SbTe [P-3m1]; r2SCAN+rVV10; single-crystal elastic constant C11: 80.5 GPa; single-crystal elastic constant C12: 22.0 GPa; single-crystal elastic constant C13: 22.0 GPa; single-crystal elastic constant C33: 33.5 GPa; single-crystal elastic constant C44: 26.7 GPa; single-crystal elastic constant C14: 14.2 GPa
Ti2Te3 [R-3c]; r2SCAN+rVV10; principal component of the electric field gradient at the titanium site: -2.42 ×10²¹ V/m²; Ti quadrupolar asymmetry parameter ηQ: 0.00; unsigned quadrupole coupling constant (QCC) of Ti: 14.5 MHz; maximum titanium nuclear quadrupole resonance (NQR) frequency: 3.10 MHz; principal component of the electric field gradient at the tellurium site: -4.40 ×10²¹ V/m²; Te quadrupolar asymmetry parameter ηQ: 0.07
PdGa [P213]; r2SCAN; dω/dP of the highest-frequency phonon: 2.8 cm-1/GPa; Gruneisen parameter of the highest phonon mode: 1.80; minimum mode Grüneisen parameter for frequencies at or above 50 cm-1: 1.56; K0: 147 GPa
P42/mnm MoO2(100) on P-31m SrSb2O6(10-11); r2SCAN+rVV10; shortest distance across the interface: 1.79 Å; interface dipole potential step ΔV: 1.03 eV
LaAsS [Pnma], Nb in dilute solid solution; r2SCAN (remark: it replaces La); dissolution enthalpy under solute-saturated conditions: 2.04 eV; solute-induced volume change: -17.2 Å³ per solute atom
CeNiZn2 [Cmcm]; r2SCAN; plasma frequency: 1.58 eV; root mean square (RMS) electron velocity on the Fermi surface: 1.35 ×10⁵ m/s; product of electrical resistivity ρ and carrier mean free path λ: 33.0 ×10⁻¹⁶ Ω m²; smallest intraband plasma frequency: 1.43 eV; highest plasma frequency ωp in any direction: 1.71 eV; resistivity × MFP along the best axis: 28.9 ×10⁻¹⁶ Ω m²
HgAgKCl4 [P2_1/m]; r2SCAN+rVV10; principal component of the electric field gradient at the potassium site: -0.55 ×10²¹ V/m²; K quadrupolar asymmetry parameter ηQ: 0.38; unsigned quadrupole coupling constant (QCC) of K: 0.795 MHz; maximum potassium nuclear quadrupole resonance (NQR) frequency: 0.407 MHz; principal component of the electric field gradient at the silver site: -5.23 ×10²¹ V/m²; Ag quadrupolar asymmetry parameter ηQ: 0.46
LaTeI [Pnma]; HSE06; computed minimum direct band gap: 2.75 eV
Co2Ni [I41/amd]; r2SCAN; number of 3d electrons per cobalt atom in filled states: 7.7; centre of gravity of the occupied Co 3d states with respect to the Fermi energy: -2.99 eV; number of 3d electrons per nickel atom in filled states: 8.8; centre of gravity of the occupied Ni 3d states with respect to the Fermi energy: -2.32 eV
W0.5Mo0.5S2 [P63/mmc], random alloy; HSE06; computed Eg: 1.53 eV [observed: undoped W0.5Mo0.5S2 (alloy, P63/mmc): band gap 1.4 eV (photoluminescence at ambient conditions)]
Al5InP3Sb3 [P3m1]; r2SCAN-L; atomic volume: 25.4 Å³ per atom
AuCu3-type Al3Pu; r2SCAN; D(EF) with spin-orbit interaction: 0.97 per eV per atom
scheelite-type UGeO4; r2SCAN+U; compression modulus: 189 GPa
AlIn2NiIr2Ti3(010) surface [Amm2], 12.6 Å thick; r2SCAN; E_surf: 1.89 J/m2
CrMoB2 [Amm2]; r2SCAN; density of electronic states g(E) within roughly 0.2 eV on either side of the Fermi level: 0.525 states/eV per atom; mean Fermi speed: 4.401 10⁵ m/s
K2IrOs3O12 [C2]; r2SCAN; Os spin moment magnitude (with SOC): 0.45 μ_B